Q: What does r²SCAN+rVV10 give for monoclinic YTl2BiSeS3 [Pm, No. 6]?
A: The E_form is -1.14 eV per atom.

Task: estimate the r²SCAN+U+rVV10 result for monoclinic Ni(HSeO3)2·4H2O [C2/c, No. 15] (remark: elastically unstable).
Answer: elastic constant C11 50.3 GPa, elastic constant C12 22.4 GPa, elastic constant C13 36.0 GPa, elastic constant C22 40.3 GPa, elastic constant C23 23.3 GPa and elastic constant C33 88.1 GPa

Q: What does r²SCAN+rVV10 give for cubic Ca6LaTe8 [Fm-3m, No. 225]?
A: The modulus of elasticity in shear is 17.2 GPa, the E-modulus is 44.4 GPa, the ν is 0.29, the density is 4.57 g/cm3, the bulk modulus is 35.4 GPa and the universal elastic anisotropy index is 1.3.

Task: estimate the r2SCAN meta-GGA result for tetragonal YFeRuSi2 [I-4m2, No. 119].
Answer: Y 4d projected DOS at the Fermi level (states/eV per Y atom) 0.41, Fe 3d projected DOS at the Fermi level (states/eV per Fe atom) 1.05, Ru 4d projected DOS at the Fermi level (states/eV per Ru atom) 0.54 and Si 3p projected DOS at the Fermi level (states/eV per Si atom) 0.12

Q: What does r2SCAN meta-GGA give for Fe5Ir [Cmmm]?
A: The average net Bader charge per Fe atom is 0.22 e and the average net Bader charge per Ir atom is -1.10 e.

Task: estimate the PET-OMat-S (machine-learned potential) result for hexagonal barium nickelate [P6_3mc, No. 186].
Answer: mean atomic volume 13.6 Å^3/atom
When it is measured, the volume is 13.20 Å³/atom (diffraction).

Q: What does r2SCAN meta-GGA give for monoclinic SrCa6Ir [C2/c, No. 15]?
A: The elastic constant C46 is 1.1 GPa.

Q: What does vdW-DF-C09 give for V2SSe3 [Pmm2]?
A: The net magnetic moment μ is 0.27 μB per atom.

Task: estimate the r²SCAN+rVV10 result for monoclinic C15H20N2O3 [Cc, No. 9].
Answer: C 2p orbital occupancy per atom 2.8, band center ε_2p − E_VBM of occupied C states -4.81 eV, H 1s orbital occupancy per atom 0.6, band center ε_1s − E_VBM of occupied H states -5.59 eV, O 2p orbital occupancy per atom 4.9 and band center ε_2p − E_VBM of occupied O states -2.86 eV

Task: estimate the r2SCAN meta-GGA result for MnNi6Rh5 [Immm].
Answer: Vzz(Mn) 1.53 ×10²¹ V/m², asymmetry parameter of the electric field gradient at Mn 0.13, size of the Mn NMR quadrupolar coupling CQ 12.2 MHz and highest Mn NQR frequency 3.66 MHz

Q: What does r2SCAN meta-GGA give for tetragonal Rh3ZnIn2 [P4/mmm, No. 123]?
A: The bulk modulus B0 is 180 GPa.

Task: estimate the PET-MAD-S 1.6+D3(BJ) (machine-learned potential) result for LaPtI [P-3m1] (remark: doubtful: it relaxed to a cell whose proportions differ from the given one's by over 8%).
Answer: lowest zone-center optical phonon frequency (negative if imaginary) 38.76 1/cm

Task: estimate the r2SCAN meta-GGA result for Heusler Cu2HfAl.
Answer: intensity reflection coefficient at 450 nm 35 %, intensity reflection coefficient at 550 nm 49 %, intensity reflection coefficient at 633 nm 54 % and intensity reflection coefficient at 650 nm 54 %

Q: What does SevenNet-l3i5 (machine-learned potential) give for rhombohedral Ti7W6 [R-3m, No. 166]?
A: The lowest zone-center optical phonon frequency (negative if imaginary) is 47.33 1/cm.

Task: estimate the rSCAN result for cubic Ti6PtIn [Pm-3, No. 200].
Answer: E_form -0.42 eV per atom

Q: What does HSE06 hybrid DFT give for SnGe3Si6 [Imm2]?
A: The calculated lowest direct band-gap energy E_dir is 0.706 eV.

Q: What does r²SCAN+U give for triclinic Tb2Co(SO4)2(TeO3)2 [P-1, No. 2] (temperature: 300 K)?
A: The v_median of heat-carrying phonons is 2.2 km s⁻¹.

Q: What does r²SCAN+U give for the (001) surface of NiCr2O7 [P21]?
A: The surface IP is 8.45 eV.

Task: estimate the r2SCAN meta-GGA result for AgTiF5 [C2/c].
Answer: me* 3.60 mₑ

Task: estimate the r²SCAN+rVV10 shifted to the HSE06 gap result for tetragonal K4RhSbCl12 [P4/mmm, No. 123].
Answer: static refractive index n(0) 1.87, ion-clamped dielectric constant 3.49, refractive index at a wavelength of 589 nm 1.77, optical birefringence (λ → ∞) 0.039, birefringence at a wavelength of 589 nm 0.287 and energy at which direct absorption first reaches 1 per micrometre 1.63 eV

Task: estimate the r2SCAN meta-GGA result for tetragonal BaCuGaSi2 [I-4m2, No. 119].
Answer: density of electronic states g(E) within roughly 0.2 eV on either side of the Fermi level 0.198 states/eV per atom

Q: What does r2SCAN meta-GGA give for monoclinic Mg2ZnAl3 [Cm, No. 8]?
A: The E_form is -0.01 eV per atom.

Task: estimate the r2SCAN meta-GGA result for tetragonal SrMg3Ir [P4/nmm, No. 129].
Answer: Fermi-level DOS including spin-orbit effects 0.39 per eV per atom

Q: What does rVV10 give for a two-dimensional (2D) nanosheet of monoclinic ordered HfS1.5Te0.5 [Pm, No. 6] (1-layer slab)?
A: The cleaving energy is 0.34 J m-2.